derived from harmonic phonons (r2SCAN+U, with PBE+U's Born charges) predicts that MnNi3O4 in I4/mmm has a harmonic CV per unit volume at 298 K from r2SCAN with a Hubbard U correction of 3.55 MJ/(m³·K).

r2SCAN+rVV10 predicts that BPS4 in I222 has an electron effective mass for density of states calculations of 1.81 m_e, an electron effective mass in the lightest direction of 0.79 m_e, a maximum directional electron effective mass of 2.75 m_e, an energy separation to the next conduction band at the CBM of 1.53 eV, a valence-band DOS effective mass of 2.96 m_e and a hole effective mass in the lightest direction of 0.93 m_e.

PET-OMAD-S (machine-learned potential) gives Zn2Cd2S2TeSe in Fmm2 (1 + 1 superlattice) an elastic Debye temperature θD of 228.1 K.

PBE gives CaGaGeH in P3m1 a net magnetization of 0.0 μB per atom.

r2SCAN+rVV10 gives BaCdSiSe4 in Ama2 a mass density of 4.83 g/cm³, a formation energy with respect to competing phases of -7 meV per atom and a cohesive energy (E_coh) of 3.93 eV/atom.

r2SCAN+rVV10 predicts that VPt3 in Pm-3m has a mass density of 18.02 g/cm³, a cohesive energy (E_coh) of 6.35 eV/atom and a density of states at the Fermi level of 0.968 per eV per atom.

r2SCAN predicts that CuMn2O6 in P-31m has a mass density of 5.37 g/cm³, a formation energy with respect to competing phases of 114 meV per atom, a cohesive energy (E_coh) of 4.44 eV/atom and a density of states at the Fermi level of 0.65 per eV per atom.

PBE0@PBE gives brucite MgH2O2 (sheared by +1.2% between the [11-20] and [1-100] axes) a calculated minimum vertical band gap of 7.261 eV.

r2SCAN gives Ba6Pd in P21/m a largest local moment of 0.14 μB, a saturation magnetization of 0.01 T, a magnitude of the spin polarisation P at the Fermi energy of 3 % and an energy of the lowest non-ferromagnetic order relative to the ferromagnetic state of 44 meV per magnetic atom.

PBE+D3(BJ) gives ordered Mg0.5Zn0.5O in P4/mmm (sheared by +1.5% between the [001] and [100] axes) a strain energy of 0.679 meV per atom and a shearing stress (τ) of 1.584 GPa.

r2SCAN+rVV10 gives Eu2PO3N in Cmc21 a mass density of 6.47 g/cm³, a formation energy with respect to competing phases of 121 meV per atom and a cohesive energy (E_coh) of 5.63 eV/atom.

PBEsol predicts that Ru2YbSi2 in I4/mmm has a mass density of 8.82 g/cm³ and a density of states at the Fermi level of 0.94 per eV per atom.

PBEsol predicts that a neutral tellurium-on-sulfur antisite in ordered ZnS0.5Te0.5 in P3m1 (36-atom simulation cell) has a mean outward relaxation of the nearest neighbours around the defect of 0.221 Å and a greatest distance moved by any host atom of 0.239 Å.

PBEsol predicts that NaNCO in R3m has a C11 of 35.13 GPa, a C12 of 13.10 GPa, a C13 of 20.40 GPa, a C33 of 90.81 GPa and a C44 of 0.56 GPa.

r2SCAN predicts that CoMn3LuB in P6/mmm has a largest local moment of 2.87 μB, a saturation magnetization of 1.41 T, a magnitude of the spin polarisation P at the Fermi energy of 53 % and an energy of the lowest non-ferromagnetic order relative to the ferromagnetic state of 56 meV per magnetic atom.

r2SCAN+U+rVV10 gives MoMnCl6 in P1 a mass density of 3.08 g/cm³ and a formation energy with respect to competing phases of 4 meV per atom.

HSE06 predicts that CsRb3O2 in P-4m2 has a calculated smallest direct band-gap energy Eg,dir of 2.70 eV.

r2SCAN gives BeCo2Nb in Fm-3m a largest local moment of 1.20 μB, a saturation magnetization of 0.00 T, a magnitude of the spin polarisation P at the Fermi energy of 0.0 % and an energy of the lowest non-ferromagnetic order relative to the ferromagnetic state of -61.6 meV per magnetic atom.

vdW-DF-cx predicts that W2TiTa in P4/mmm has a formation enthalpy of 0.0 eV/atom.

AMSET without the carriers' screening of phonons (r2SCAN's bands fitted to HSE06's, with spin-orbit coupling) predicts that GeP2 in Pbam (temperature: 300, bands: hse06, carriers: holes, doping: 19) has an intrinsic hole–polar-phonon scattering rate at 300 K of 6.9 per ps and an AMSET thermopower at 300 K for 10¹⁹ cm⁻³ hole doping of 320 μV/K.

LAK gives Li4Cl3F in Pm-3m (remark: doubtful: the cell and its end members may not have kept one structure) a formation energy referenced to the Fm-3m phases of LiCl and LiF of 125.2 meV per atom.

r2SCAN gives FeWN2 in P63/mmc a saturation magnetization of 0.00 T and an energy of the lowest non-ferromagnetic order relative to the ferromagnetic state of -39 meV per magnetic atom.

PBEsol gives ordered HgSe0.5Te0.5 in P-4m2 a C44 of 18.94 GPa, a Poisson's ratio νH in the Hill approximation of 0.366, a longitudinal wave speed cL in a polycrystal of 2.846 km/s, a transverse wave speed cT in a polycrystalline solid of 1.308 km/s and an elastic Debye temperature θD of 138.5 K.

GFN1-xTB (tight binding) gives 3C-SiC in F-43m (external pressure of 10 GPa) an average volume per atom of 11 Å^3/atom. When SiC (F-43m) at ambient pressure is measured, the volume is 10.35 Å³/atom (diffraction).

r2SCAN gives CuLuSi in P63/mmc a formation enthalpy of -0.7 eV/atom.

PBEsol gives cubic SrCl2 (remark: without LO-TO splitting) a top zone-centre optical mode of 181 cm⁻¹.

HSE06 gives CuBiSe2 in R-3m a formation enthalpy of -0.2 eV/atom. When CuBiSe2 (phase not stated) is measured, the formation enthalpy is -105.9 kJ/mol (298 K, EMF).

r2SCAN predicts that Zn3Li in Pm-3m has a formation enthalpy of -0.1 eV/atom.

r2SCAN+rVV10 gives Tl2SBr6 in Fm-3m a mass density of 5.84 g/cm³, a formation energy with respect to competing phases of 68 meV per atom and a cohesive energy (E_coh) of 2.30 eV/atom.

r2SCAN (on a learned potential's structures, which DFT didn't relax again where its forces were small, with any size correction from that potential's own relaxations) predicts that PrPaO4 in P4/mmm (ion: Cu, by: interstitial, directions: 1) has a Cu interstitial migration barrier of 2.08 eV.

r2SCAN gives Ir3Nb2Hf3 in P63/mcm a mass density of 14.92 g/cm³, a formation energy with respect to competing phases of 12 meV per atom, a cohesive energy (E_coh) of 7.46 eV/atom and a density of states at the Fermi level of 0.84 per eV per atom.

r2SCAN gives Al6MgC3O4 in R3 a net magnetization of 0.0 μB per atom.